With self-consistent phonons (a learned potential corrected by PBEsol, on DFT's structure as the potential relaxed it when warm), we obtain for PbBr₂ (space group Pnnm) (temperature: 300) a vibrational entropy at room temperature (SCPH, PBEsol-corrected ML potential) of 167.1 J/(mol K) and a T_min for dynamical stability (SCPH, PBEsol-corrected MLIP) of 0.0 K. When PbBr2 (Pnma) is measured, the standard entropy is 161.5 J/(mol K) (298.15 K, evaluated compilation).

Calculations on Na₂LiPr₃Cl₁₂ (space group P3) (temperature: 300) with self-consistent phonons (a learned potential corrected by PBEsol, on DFT's structure as the potential relaxed it when warm) yield a vibrational entropy at room temperature (SCPH, PBEsol-corrected ML potential) of 637 J/(mol K) and an anharmonicity score σ^A without nuclear quantum effects at room temperature from SCPH using an ML potential corrected to PBEsol of 0.44.

With self-consistent phonons (a learned potential corrected by PBEsol, on DFT's structure as the potential relaxed it when warm), we obtain for LaRhGe (space group I4₁md) (temperature: 300) a vibrational entropy at room temperature (SCPH, PBEsol-corrected ML potential) of 127.8 J/(mol K) and a T_min for dynamical stability (SCPH, PBEsol-corrected MLIP) of 0.0 K.